Calculated properties

strontium metavanadate (space group C2/m, #12), pressure: 6 GPa
functional: r²SCAN+D3(BJ)
cell volume per atom: 12 Å^3/atom
lab value: SrV2O6 (Pnma) at ambient pressure: volume = 12.49 Å³/atom (diffraction)

Sr$_4$Rh$_2$Ga$_3$ (space group C2/m, #12)
functional: DFT-r2SCAN
bandwidth of hyperbolic dispersion: 0.00 eV
average imaginary part of the interband relative permittivity (800–2500 nm): 30

Sc$_2$CoSn$_2$ (space group I4$_1$/amd, #141)
functional: DFT-r2SCAN
magnitude of the Co quadrupole coupling constant: 35.8 MHz
highest ν$_{NQR}$(Co): 7.66 MHz
EFG tensor eigenvalue V$_{zz}$ for Sn: -15.1 ×10²¹ V/m²
asymmetry parameter η of the Sn EFG tensor: 0.33

NiHfF$_6$ (space group R$\bar{3}$, #148)
functional: r²SCAN+U
mean Ni spin magnetic moment including the spin polarization it induces: 2 Bohr magnetons